compound & space group & case & method & remark & result & observed \\
\hline
C1 O2 & Pbcn & at 2 gigapascals & vdW-DF3-opt2 & without LO-TO splitting & ω$_{max}$(Γ) 2355 cm-1 & C1 O2 (alpha-C1 O2 (cubic), Pa-3): highest zone-centre phonon 2344 cm⁻¹ (film, 65 K, infrared transmission spectroscopy) \\
As1 Mg1 P1 Sr2 & Cmc2$_1$ & - & r2SCAN+rVV10 shifted to the HSE06 gap & - & RI at 589 nm (along a) 3.13; RI at 589 nm (along b) 3.06; refractive index at 589 nm for light polarized along c 3.14 & - \\
Br6 I2 In3 U1 & C2/m & - & r2SCAN+U & - & electron DOS effective mass 1.8 m₀; conduction band effective density of states N$_c$ at room temperature 6e+19 cm⁻³; gap to the next-higher conduction band in the same spin channel 0.21 eV; hole effective mass 33 m₀; hole DOS effective mass 13 m₀; VB effective density of states at room temperature 1.1e+21 cm⁻³ & - \\
Tl9NpTe6 & I4/m & - & r2SCAN+rVV10 & - & convex hull distance ΔE$_{hull}$ 0.0 meV per atom; cohesive energy 3.09 eV/atom; mass density 9.02 g/cm3; formation energy per atom including spin-orbit coupling -0.450 eV/atom & - \\
I-43m Li3NbO4(110) on Fdd2 Au2O3(110) & - & - & r2SCAN+rVV10 & - & shortest interatomic distance across the interface 1.90 Å; interfacial dipole shift -0.48 eV & - \\
Br2 Se2 Zr1 & C2/m & - & GW (G0W0 from PBEsol) & - & theoretical band-gap energy 2.32 eV & - \\
Bi1 Br2 Ca1 Cl1 Pb2 & P4/mmm & - & HISS & without LO-TO splitting & ω$_{max}$(Γ) 198 cm-1 & - \\
Bi1 Na1 O6 Sc2 & R3 & at 16 gigapascals & r²SCAN & - & lowest q = 0 optical phonon frequency ν$_{opt}$ (minus sign if imaginary) 170.7 cm-1 & - \\
antifluorite Na$_2$Se & - & substitutional vanadium impurity at the Na site, in the growth regime where the defect forms most readily & r2SCAN+rVV10 with HSE06 band edges & - & defect formation enthalpy with the Fermi energy at midgap 0.95 eV & - \\
Cs1 F6 Sb1 & R-3 & p-type conduction & HSE06 with spin–orbit coupling & The holes are so heavy that they may hop rather than move in bands, which the calculation assumes & maximum PF/τ at room temperature 8.9 ×10¹⁰ W/(m K² s); maximum PF/τ at 600 K 7.8 ×10¹⁰ W/(m K² s); maximum PF/τ at 900 K 6.7 ×10¹⁰ W/(m K² s) & - \\
AgMn2Te4 & Fd-3m & - & r2SCAN+rVV10 & - & net magnetization 1.01 μB per atom & - \\
Ag1 As1 Na1 Sb1 & Pna2$_1$ & temperature: 300 & Boltzmann equation in r2SCAN & - & directionally averaged lattice thermal conductivity κ$_L$ at room temperature from the r2SCAN phonon BTE 0.78 W m-1 K-1; smallest principal value of the lattice thermal conductivity tensor at room temperature from the Boltzmann transport equation with r²SCAN 0.62 W m-1 K-1; lattice thermal conductivity anisotropy ratio κ$_{max}$/κ$_{min}$ at room temperature (BTE, r2SCAN) 1.55; average frequency-normalised phonon linewidth at room temperature (Boltzmann transport, r2SCAN) 5.34 %; ratio of coherence conductivity κ$_c$ to total lattice thermal conductivity κ$_L$ at room temperature (BTE with the r2SCAN functional) 16.47 % & - \\
Ba3 In2 O11 Zn5 & F-43m & conduction electrons & r2SCAN with spin–orbit coupling & - & thermopower S with 1e+18 carriers/cm³ at room temperature -331 μV K⁻¹; thermopower S with 1e+19 carriers/cm³ at room temperature -150 μV K⁻¹; thermopower S with 1e+20 carriers/cm³ at room temperature -41 μV K⁻¹ & - \\
Cr1 Fe1 Mn1 Si1 & F-43m & - & r²SCAN & - & net magnetization 0.25 μB per atom & - \\
Ag1 Al1 Be3 Cu5 & P4mm & spin-orbit: if heavy & linear response in r2SCAN & - & electron-phonon coupling constant λ 0.27 & - \\
TiMoB2 & Pmc21 & - & r²SCAN & - & imaginary part of the interband dielectric function at 3 eV 17; imaginary part of the interband dielectric function at 5 eV 13 & - \\
La2LuAlO6 & P21/c & - & TASK & - & hole effective mass m$_h$* harmonically averaged over directions 1.464 m₀ & - \\
Ruddlesden-Popper Sr2TiO4 & I4/mmm & - & GGA-PBEsol & - & cell volume per atom 13.4 Å³/atom & volume 13.58 Å³/atom (diffraction) \\
Ac2 Pm1 S6 Tl3 & C2/m & - & r2SCAN+rVV10 & 4f levels left out & convex hull distance ΔE$_{hull}$ 35 meV per atom; mass density 6.57 g/cm3; formation energy per atom including spin-orbit coupling -1.664 eV/atom & - \\
As1 In1 K1 & C2/m & - & r2SCAN+rVV10 & - & effective mass of holes in a direction inclined at 4° to [10−1] 0.37 m₀; effective mass of holes in a direction inclined at 24° to [101] 1.6 m₀; b-axis hole mass m$_h$,b 2.0 m₀ & - \\
Zn/AlP(110) stack & - & - & r2SCAN with HSE06 band edges & this method failed a lab check: a barrier's change between two contacts on one III–V crystal; this method failed a lab check: a barrier's change between two nitrides or other such compounds on Si or Ge & barrier height Φ$_{Bn}$ 0.86 eV; barrier height Φ$_{Bp}$ 1.40 eV & - \\
Ba1 O10 Sc2 Si3 & P2$_1$/m & - & r²SCAN & - & high-frequency dielectric constant ε$_∞$ 3.25; ionic permittivity 6.91; refractive index 1.80; birefringence 0.046; sub-gap reflectivity R 0.082; electronic part of the polarisability (α$_{el}$) 20.3 Å³ per formula unit & - \\
CdS0.4375Se0.5625/Cd0.125Mg0.875S0.25Te0.75 on GaSb(001) & - & - & HSE06 with spin–orbit coupling & - & CBO (second layer relative to the first layer) 1.213 eV; theoretical band gap E$_g$ of the first layer 1.574 eV; theoretical band gap E$_g$ of the second layer 2.394 eV & - \\
As2 Ga2 Sr1 & P6$_3$/mmc & - & r²SCAN & - & principal component of the electric field gradient at the strontium site -0.32 ×10²¹ V/m²; η$_Q$(Sr) 0.00; abs(C$_Q$) for Sr 2.35 MHz; highest ν$_{NQR}$(Sr) 0.392 MHz; principal component of the electric field gradient at the gallium site -6.48 ×10²¹ V/m²; η$_Q$(Ga) 0.00 & - \\